Computed values

VTa2SiC4 [P3m1] by PBEsol+DMFT -> Sommerfeld coefficient 11.720 mJ/(mol K²)
Mg3Ni3MnO8 [R-3m] by r2SCAN+U -> Cv (T = 50 K) 16 J/(mol K), Cv (T = 100 K) 80 J/(mol K), Cv (T = 200 K) 210 J/(mol K), Cv (T = 298 K) 280 J/(mol K), Cv (T = 600 K) 346 J/(mol K), Cv (T = 1000 K) 363 J/(mol K)
Cu2Pd5Si [Pbam] by r2SCAN -> energy above hull (E_hull) 6 meV atom⁻¹, atomization energy per atom 4.48 eV per atom, total DOS at the Fermi energy 0.40 per eV per atom, unenhanced Sommerfeld coefficient γ 7.52 mJ/(mol K²), density 10.42 g/cm3
NaCl-type SnAs by r2SCAN, harmonic, at constant volume -> harmonic heat capacity C_V at 298 K (r2SCAN) 48.6 J/(mol K)
TaNi6Zn5 [Cmmm] by r2SCAN -> energy above hull (E_hull) 35 meV atom⁻¹, atomization energy per atom 3.84 eV per atom, total DOS at the Fermi energy 0.39 per eV per atom, unenhanced Sommerfeld coefficient γ 11.0 mJ/(mol K²), density 9.88 g/cm3, SOC-corrected formation energy -0.237 eV per atom
ScBiSr2O6 [P2_1/c] by r2SCAN -> Cv (T = 50 K) 39 J/(mol K), Cv (T = 100 K) 99 J/(mol K), Cv (T = 200 K) 172 J/(mol K), Cv (T = 298 K) 205 J/(mol K), Cv (T = 600 K) 236 J/(mol K), Cv (T = 1000 K) 245 J/(mol K)
Heusler HfRu2Sn [Fm-3m] by r2SCAN -> lowest zone-centre optic mode frequency (negative when imaginary) 162.3 cm^-1, mean linear expansion coefficient α at 300 K 6.633 10⁻⁶/K, Grüneisen constant γ at 300 K 1.830, C_P(T = 300 K) 95.40 J/(mol K), standard entropy at 298.15 K 127.36 J/(mol K)
Ga2Ti6O [Fm-3m] by r2SCAN -> lowest zone-centre optic mode frequency (negative when imaginary) 159.4 cm^-1, mean linear expansion coefficient α at 300 K 7.934 10⁻⁶/K, Grüneisen constant γ at 300 K 1.404, C_P(T = 300 K) 200.34 J/(mol K), standard entropy at 298.15 K 226.53 J/(mol K)
Al10Rh2Y [Cmcm] by r2SCAN -> energy above hull (E_hull) 0.0 meV atom⁻¹, atomization energy per atom 4.53 eV per atom, total DOS at the Fermi energy 0.29 per eV per atom, unenhanced Sommerfeld coefficient γ 9.0 mJ/(mol K²), density 4.50 g/cm3
Tl6GdLa [P4/mmm] by r2SCAN -> energy above hull (E_hull) 0.0 meV atom⁻¹, atomization energy per atom 2.92 eV per atom, total DOS at the Fermi energy 0.51 per eV per atom, unenhanced Sommerfeld coefficient γ 9.68 mJ/(mol K²), density 11.39 g/cm3, SOC-corrected formation energy -0.408 eV per atom
Ta5As4 [I4/m] by r2SCAN -> Cv (T = 50 K) 58.5 J/(mol K), Cv (T = 100 K) 143.1 J/(mol K), Cv (T = 200 K) 198.0 J/(mol K), Cv (T = 298 K) 211.5 J/(mol K), Cv (T = 600 K) 221.4 J/(mol K), Cv (T = 1000 K) 223.2 J/(mol K)
InCu2Pd3 [Cmmm] by r2SCAN -> energy above hull (E_hull) 19 meV atom⁻¹, atomization energy per atom 4.08 eV per atom, total DOS at the Fermi energy 0.26 per eV per atom, unenhanced Sommerfeld coefficient γ 3.66 mJ/(mol K²), density 10.68 g/cm3
NiMn3Zr2 [P6_3/mmc], double counting: fixed, bands: r2scan, kelvin: 600 by r2SCAN+DMFT at 600 K with a fixed double counting -> share of the density of states projected onto magnetic ions at the poorer gap edge in dynamical mean-field theory (0 if there is no gap or a wide band sets it) 0.00 %, electronic heat capacity coefficient by DMFT 60.6 mJ/(mol K²)
NbLuO4 [P2/c] by r2SCAN -> phonon contribution to the entropy (T = 50 K) 7.2 J/(mol K), phonon contribution to the entropy (T = 100 K) 28.8 J/(mol K), phonon contribution to the entropy (T = 200 K) 76.2 J/(mol K), phonon contribution to the entropy (T = 298 K) 117.0 J/(mol K), phonon contribution to the entropy (T = 600 K) 205.8 J/(mol K), phonon contribution to the entropy (T = 1000 K) 278.4 J/(mol K)
RuFeV2 [P4/mmm] by r2SCAN -> energy above hull (E_hull) 96 meV atom⁻¹, atomization energy per atom 5.27 eV per atom, total DOS at the Fermi energy 1.01 per eV per atom, unenhanced Sommerfeld coefficient γ 9.48 mJ/(mol K²), density 8.39 g/cm3
beta-WB [Cmcm] by r2SCAN -> 300 K volume 10.43 A^3/atom, density at 300 K 15.49 g/cm3, static bulk modulus B_0 358 GPa, bulk modulus (0 K) 352 GPa, bulk modulus (300 K) 348 GPa, isobaric heat capacity at 300 K 38.6 J/(mol K) [experimental value: density = 16 g/cm³ (β); WB (I41/amd): volume = 10.27 Å³/atom (diffraction); WB (I41/amd): bulk modulus = 381 GPa (powder, radial X-ray diffraction in a diamond anvil cell to 36 GPa), heat capacity = 33.52 J/(mol K) (298.16 K)]
Sc3BPb [Pm-3m] by PBEsol -> lowest zone-centre optic mode frequency (negative when imaginary) 110.2 cm^-1, mean linear expansion coefficient α at 300 K 9.289 10⁻⁶/K, Grüneisen constant γ at 300 K 1.301, C_P(T = 300 K) 110.00 J/(mol K), standard entropy at 298.15 K 145.75 J/(mol K)
CuCs2Br4 [Pnma] by r2SCAN+rVV10 -> phonon contribution to the entropy (T = 50 K) 102.2 J/(mol K), phonon contribution to the entropy (T = 100 K) 193.9 J/(mol K), phonon contribution to the entropy (T = 200 K) 304.5 J/(mol K), phonon contribution to the entropy (T = 298 K) 372.4 J/(mol K), phonon contribution to the entropy (T = 600 K) 492.8 J/(mol K), phonon contribution to the entropy (T = 1000 K) 581.7 J/(mol K)
ordered HfTe0.5Se0.5 [P-6m2], element: Te by r2SCAN+rVV10, harmonic, at constant volume -> harmonic heat capacity C_V at 298 K (r2SCAN) 47.6 J/(mol K)
Y3CaSe4 [I4/mmm] by r2SCAN -> energy above hull (E_hull) 14 meV atom⁻¹, atomization energy per atom 5.14 eV per atom, total DOS at the Fermi energy 0.38 per eV per atom, unenhanced Sommerfeld coefficient γ 7.20 mJ/(mol K²), density 5.34 g/cm3
Tb [P6_3/mmc] by r2SCAN -> total DOS at the Fermi energy 0.97 per eV per atom, unenhanced Sommerfeld coefficient γ 2.28 mJ/(mol K²), density 8.16 g/cm3, net magnetic moment excluding 4f moments 0.00 μB per formula unit [experimental value: Tb (hcp, P63/mmc): density = 8.272 g/cm³; Tb (α′, Cmcm): Sommerfeld coefficient = 3.71 mJ/(mol K²)]
Cr2NiTe2 [Ibam] by r2SCAN+rVV10 -> energy above hull (E_hull) 116 meV atom⁻¹, atomization energy per atom 3.69 eV per atom, total DOS at the Fermi energy 0.21 per eV per atom, unenhanced Sommerfeld coefficient γ 2.45 mJ/(mol K²), density 6.76 g/cm3, SOC-corrected formation energy -0.196 eV per atom
ZnAu3La2Si4 [P-4m2] by r2SCAN -> energy above hull (E_hull) 15 meV atom⁻¹, atomization energy per atom 4.47 eV per atom, total DOS at the Fermi energy 0.21 per eV per atom, unenhanced Sommerfeld coefficient γ 5.0 mJ/(mol K²), density 8.92 g/cm3, SOC-corrected formation energy -0.667 eV per atom
NiV3Zr2 [P6_3/mmc] by r2SCAN -> energy above hull (E_hull) 27 meV atom⁻¹, atomization energy per atom 5.13 eV per atom, total DOS at the Fermi energy 0.78 per eV per atom, unenhanced Sommerfeld coefficient γ 11.04 mJ/(mol K²), density 6.85 g/cm3
YP5O14 [C2/c] by r2SCAN -> Cv (T = 50 K) 48 J/(mol K), Cv (T = 100 K) 122 J/(mol K), Cv (T = 200 K) 234 J/(mol K), Cv (T = 298 K) 306 J/(mol K), Cv (T = 600 K) 418 J/(mol K), Cv (T = 1000 K) 464 J/(mol K)
Y2Rh3Al9 [C2/c] by r2SCAN -> energy above hull (E_hull) 0.0 meV atom⁻¹, atomization energy per atom 4.96 eV per atom, total DOS at the Fermi energy 0.33 per eV per atom, unenhanced Sommerfeld coefficient γ 10.8 mJ/(mol K²), density 5.22 g/cm3
ordered Mg0.5Hg0.5SiAs2 [I-4], temperature: 300 by self-consistent phonons (a learned potential corrected by r2SCAN+rVV10, on DFT's structure as the potential relaxed it when warm) -> vibrational free energy F_vib at T = 300 K (SCPH, r²SCAN-corrected ML potential) -14.4 meV atom⁻¹, lattice vibrational entropy at T = 300 K (SCPH, ML force field corrected to r2SCAN) 128.8 J/(mol K), dynamical stabilization temperature (SCPH, r2SCAN-corrected potential) 0.0 K, SCPH anharmonicity σ at T = 300 K excluding zero-point fluctuations (interatomic potential corrected to the r2SCAN level) 0.21
HgRa2F8 [Immm] by r2SCAN -> energy above hull (E_hull) 15 meV atom⁻¹, atomization energy per atom 3.66 eV per atom, total DOS at the Fermi energy 0.58 per eV per atom, unenhanced Sommerfeld coefficient γ 15.2 mJ/(mol K²), density 7.42 g/cm3, SOC-corrected formation energy -2.723 eV per atom
ZnPd3Sr2Si4 [P-4m2] by r2SCAN -> energy above hull (E_hull) 36 meV atom⁻¹, atomization energy per atom 4.24 eV per atom, total DOS at the Fermi energy 0.37 per eV per atom, unenhanced Sommerfeld coefficient γ 8.8 mJ/(mol K²), density 6.02 g/cm3
La2ScPd3Ga4 [P-4m2] by r2SCAN -> energy above hull (E_hull) 83 meV atom⁻¹, atomization energy per atom 4.35 eV per atom, total DOS at the Fermi energy 0.71 per eV per atom, unenhanced Sommerfeld coefficient γ 16.7 mJ/(mol K²), density 7.43 g/cm3
CuRhMo2 [P4/mmm], on the lattice of Mo2RhPt by PBEsol+DMFT -> Sommerfeld coefficient 13.772 mJ/(mol K²)
Al5Zn7 [C2/m] by r2SCAN -> energy above hull (E_hull) 101 meV atom⁻¹, atomization energy per atom 2.25 eV per atom, total DOS at the Fermi energy 0.31 per eV per atom, unenhanced Sommerfeld coefficient γ 8.6 mJ/(mol K²), density 5.14 g/cm3